Calculated properties

Formula, Space group, Case, Method, Remark, Result, measured
CuLaPd, C2/m, -, r2SCAN, -, number of 3d electrons per copper atom in filled states 9.7; normalized first moment of the occupied Cu 3d projected density of states about E_F -2.97 eV, -
NdFeO3 (neodymium orthoferrite), Pnma, -, r2SCAN+U, -, D_calc 6.90 g/cc; energy relative to the most stable decomposition products -38 meV/atom, "density 6.96 g/cm³ (single crystal, X-ray density, X-ray diffraction)"
FrAuUTe3, Cmcm, -, r2SCAN+rVV10, -, effective hole mass along the crystallographic c axis 2.8 m_e; m_h* (∥ a) 4.1 m_e, -
Cd2NaPt, Fm-3m, -, r2SCAN, -, Pt 5d partial density of states at the Fermi level per eV per Pt atom 0.22; Cd 4d partial density of states at the Fermi level per eV per Cd atom 0.005, -
β-NaFeO2-type magnesium tin nitride, -, Co_{Sn}, r2SCAN with HSE06 band edges, -, E_CBM - E(2+/1+) 2.12 eV; E(1+/0) - E_VBM 1.03 eV; E_CBM - E(1+/0) 1.24 eV; E(0/1-) - E_VBM 1.78 eV, -
CaCu6O8, Fm-3m, -, PBEsol, -, electronic DOS in a window of about ±0.4 eV centered on the Fermi energy 0.489 states/eV per atom, -
Rb2KRuO4, C2, -, r2SCAN, -, energy above the convex hull 45 meV/atom; cohesive energy per atom 3.91 eV/atom; D_calc 3.91 g/cc, -
Nb6SbSn, Amm2, -, r2SCAN, -, L* value 79; a* (CIELAB colour) 0.00; b* (CIELAB color) 2; chroma C* 2, -
CaMgP2O7, P-1, at 300 K, r2SCAN, -, frequency at 50% cumulative lattice thermal conductivity 82 cm-1; frequency at 90% cumulative lattice thermal conductivity 298 cm-1, -
a-InGaZnO4, -, "As_Ga, mean across sites", HSE06, this method missed its lab check; a learned potential made the glass, "vertical CTL (+1 → +2) vs. VBM 0.81 eV; E_C − E_t, vertical transition +1 → +2 1.94 eV; vertical CTL (0 → +1) vs. VBM 0.21 eV; E_C − E_t, vertical transition 0 → +1 2.46 eV", -
D022 Ni3Ta, -, -, PBEsol, -, D_calc 12.45 g/cc; energy relative to the most stable decomposition products -73 meV/atom; DOS at E_F 0.37 per eV per atom, -
Ca2AuSi, P21/m, -, r2SCAN, -, density of states at the Fermi energy including spin-orbit interaction 0.48 per eV per atom, -
4H-aluminum nitride, P6_3mc, "Mg_{Al}, 2a (0, 0, 0), allowed μ_i giving the lowest defect ΔH_f", r2SCAN with HSE06 band edges, further charges may be stable, formation energy for E_F in the middle of the band gap 0.77 eV, -
CoFeNi, P4/mmm, -, optPBE-vdW, -, net spin moment 1.6 μB per atom, "Fe0.333Co0.333Ni0.333 (alloy, Fm-3m): saturation moment per atom 1.702 μB (5 K, SQUID magnetometry)"
As2La4SbTe, P2/m, -, r2SCAN+rVV10, -, d_NN(La–As) 3.07 Å; d_NN(La–Sb) 3.23 Å; d_NN(La–Te) 3.26 Å, -
Al2LaY, Amm2, -, r2SCAN, -, ⟨q_Bader⟩(La) 1.20 e; ⟨q_Bader⟩(Y) 1.50 e; ⟨q_Bader⟩(Al) -1.35 e, -
HfN3NbTi, I4mm, -, SevenNet-0 (machine-learned potential), -, formation enthalpy -1.5 eV/atom, -
O12Pb2W2Y2Zn, R-3, -, PBEsol, -, volume per atom 12 A^3/atom, -
RuSb2Te, Immm, -, r2SCAN+rVV10, -, worst-axis ρ_0λ 353 ×10⁻¹⁶ Ω m², -
Co5Mn6Ru, Immm, -, r2SCAN, -, number of 3d electrons per manganese atom in filled states 5.7; normalized first moment of the occupied Mn 3d projected density of states about E_F -2.22 eV; number of 3d electrons per cobalt atom in filled states 7.9; normalized first moment of the occupied Co 3d projected density of states about E_F -1.84 eV; number of 4d electrons per ruthenium atom in filled states 7.3; normalized first moment of the occupied Ru 4d projected density of states about E_F -3.17 eV, -
C28H22CuN8O6, P-1, -, r2SCAN+rVV10, -, N_V (300 K) 4.8e+20 cm⁻³; VB1–VB2 splitting in the spin channel of the VBM 0.04 eV; absolute VBM↑–VBM↓ separation 0.07 eV, -
CuMn2Pd6, P4_2/mnm, -, r2SCAN, -, zz component of the Mn electric-field-gradient tensor in its principal axis system 0.75 ×10²¹ V/m²; η_Q(Mn) 0.94; Mn quadrupolar coupling constant C_Q (absolute value) 5.99 MHz; highest nuclear quadrupole resonance frequency of manganese 1.60 MHz; zz component of the Cu electric-field-gradient tensor in its principal axis system -1.81 ×10²¹ V/m²; η_Q(Cu) 0.64, -
IrSn2 on α-Ga2O3(0001), -, -, r2SCAN, -, energy per unit interface area 1.31 J m⁻², -
Ga14Ge10N32Zn7, Pm, -, HSE06, -, calculated E_g^dir 2.86 eV, -
Sr2SmSbO6, P21/c, V on Sb's site, r2SCAN with HSE06 band edges, further charges may be stable; 4f levels left out, E(2+/0) - E_VBM 1.10 eV; E_CBM - E(2+/0) 4.53 eV; E(0/1-) - E_VBM 3.30 eV; E_CBM - E(0/1-) 2.33 eV; E(1-/2-) - E_VBM 4.21 eV; E_CBM - E(1-/2-) 1.42 eV, -
largely disordered Pb3Mo on amorphous HfO2 with 4.5 O/nm² between them, -, -, r2SCAN with HSE06 band edges, a learned potential made the glass; doubtful, Schottky barrier Φ_p 3.412 eV, -
Au5Sb2Sr, Immm, recoil-free γ-ray resonance absorption by antimony-121, r2SCAN, -, δ(Sb) relative to InSb -0.58 mm/s; electric quadrupole interaction parameter eQV_zz for antimony -0.59 mm/s; zz component of the Sb electric-field-gradient tensor in its principal axis system 1.34 ×10²¹ V/m²; η_Q(Sb) 0.20, -
Co3Cr8NiS16, R3m, -, r2SCAN shifted to the HSE06 gap, -, long-wavelength refractive index 2.98; ε_∞ 8.87; refractive index n (λ = 589 nm) 3.70; optical anisotropy Δn in the long-wavelength limit 0.020; birefringence at 589 nm 0.106; absorption threshold for vertical transitions at α = 1 μm⁻¹ 1.92 eV, -
NbRu3V2, Pmma, -, r2SCAN, -, zz component of the Nb electric-field-gradient tensor in its principal axis system 2.12 ×10²¹ V/m²; η_Q(Nb) 0.68; Nb quadrupolar coupling constant C_Q (absolute value) 16.4 MHz; highest nuclear quadrupole resonance frequency of niobium 2.63 MHz; zz component of the V electric-field-gradient tensor in its principal axis system -1.00 ×10²¹ V/m²; η_Q(V) 0.81, -
Ag2GeMgSe2Te2, C2, -, evGW0@r2SCAN, -, calculated E_g^dir 1.028 eV, -
AuFe2V2, P4/mbm, -, r2SCAN, -, unscreened free-carrier plasma energy ħω_p 3.26 eV; lowest of the three principal unscreened plasma energies 2.63 eV; lowest plasmon energy 11.74 eV; percentage of solar radiation absorbed by an opaque slab 39 %; T_vis of a 10 nm film 17 %; width of the hyperbolic frequency range 0.00 eV, -
Fe3W, Cmcm, -, r2SCAN, -, maximum magnetic moment on an individual atom 2.80 Bohr magnetons; net magnetization 1.43 T; absolute value of the spin polarization at E_F 22 %; energy of the lowest non-ferromagnetic order relative to the ferromagnetic state 79 meV per magnetic atom, -